DFT results

Ag₂Ca₃Ni₇ (R3̄m) | r2SCAN | minimum Ni–Ni interatomic distance: 2.46 Å | minimum nickel–silver bond distance d_min: 2.63 Å | minimum calcium–nickel bond distance d_min: 2.86 Å | minimum calcium–silver bond distance d_min: 2.93 Å
ordered Mg₂.₅Zn₀.₅Pd₂ (P4/mmm) | r2SCAN | incompressibility: 91 GPa
(100) Cs₂Na₃O₄Tl surface (P2₁/c), terminated by Na over Na and 2 Cs | r2SCAN | surface energy per unit area: 0.31 J/m²
MnTe₄TiV (Cm) | PBEsol (remark: not the ground state) | D(E) averaged from about 0.2 eV below to about 0.2 eV above EF: 0.894 states/eV per atom | spin polarization ratio near the Fermi energy: 29.51 % | highest spin moment of any atom: 3.052 μ_B
Y3Ag2Ga9 (Immm) | r2SCAN | DOS(EF): 0.41 per eV per atom
CaCuO₈P₂Sr (P1̄) | r2SCAN | ΔEf: -2.65 eV atom⁻¹
Au₂Zn₆Zr (C2/m) | r2SCAN | volume per atom: 15.8 Å3/atom
MgNi₂Ta (P4/mmm) | r2SCAN (remark: without LO-TO splitting) | highest phonon wavenumber at q = 0 (without LO–TO splitting): 274 cm-1
CuF₆Rb₂Zn (I4/mmm) | r2SCAN | net magnetization: 0.00 μ_B/atom
Ba₂GeIn₄Zn₃ (P4̄m2) | r2SCAN | magnitude of e²qQ/h at the Ge site: 36.4 MHz | position of the highest-frequency peak in the germanium NQR spectrum: 6.06 MHz
ordered Rb₀.₅K₀.₂₅Na₀.₂₅I (P2/m) | HSE06 | computed E_gap: 4.77 eV
Gd5Te7 (C2/m) | r2SCAN | computed E_gap: 0.00 eV
CaHf₄Rh₅ (P4/mmm) | r2SCAN | ΔEf: -0.86 eV atom⁻¹
K5BaH7 (Cmcm) | r2SCAN | avg. Bader charge (K): 0.78 e | avg. Bader charge (Ba): 1.45 e | avg. Bader charge (H): -0.77 e
Pm-3m KMnF3(111) on P63mc ZnO(11-20) | r2SCAN+rVV10 with HSE06 band edges | valence band discontinuity ΔEv (positive if higher in the film): 0.166 eV | conduction band discontinuity ΔEc (positive if higher in the film): 2.72 eV
MnGaTaO6 (P42nm) | r2SCAN+SOC | MAE per unit volume: -0.16 MJ/m³ | magneto-crystalline anisotropy energy E_MCA: -0.091 meV per magnetic atom
CoTi₃ (Immm), [100], [001] shear strain component = +4.5% | PBEsol | D(E) averaged from about 0.2 eV below to about 0.2 eV above EF: 1.195 states/eV per atom | Fermi-surface average of vF: 2.400 10⁵ m/s | strain energy per atom: 6.062 meV/atom | tangential stress: 2.991 GPa
ordered Hf₀.₅Ti₀.₅NBr (Pmm2) | r2SCAN+rVV10 | computed minimum direct band gap: 1.30 eV | computed SOC-corrected band gap: 1.31 eV
GeO₆SrTe (P312), F-for-O substitution | r2SCAN with HSE06 band edges | zero-phonon energy for hole capture at a centre of charge 0: 3.88 eV | E_rel (h⁺ capture at q = 0): 1.71 eV | mean phonon energy ħω for hole capture at q = 0: 56 meV | lower-bound Huang-Rhys factor for capture of a hole by the defect with charge 0: 30.8 | classical energy barrier for hole capture by multiphonon emission at charge 0: 0.69 eV | PL band maximum ħω_max for radiative capture of a VBM hole in charge state 0: 2.17 eV
CsSe₃YZn (Cmcm) | HSE06 | volume per atom: 30.8 Å3/atom; vs observed: volume = 29.82 Å³/atom (153 K, diffraction)
VPd6Hg (P4/mmm) | r2SCAN | mean Bader basin volume V_Bader of V: 9.9 Å3 | mean Bader basin volume V_Bader of Pd: 15.8 Å3 | mean Bader basin volume V_Bader of Hg: 17.5 Å3
CoCu₂F₉K₃ (P4/mmm) | r2SCAN+U | energy above the ground-state hull: 19 meV/atom | calculated density: 3.98 g cm⁻³
I₆InRb₂Y (R3) | r2SCAN+rVV10 | energy above the ground-state hull: 44 meV/atom | cohesive energy (E_coh): 3.15 eV atom⁻¹ | calculated density: 4.11 g cm⁻³ | heat of formation with spin-orbit effects included: -1.398 eV atom⁻¹
CsCuCoBr5 (P-1) | r2SCAN+U+rVV10 | opposite-spin valence band edge below the VBM: 0.23 eV | fully spin-polarised energy range at the bottom of the conduction band: 1.97 eV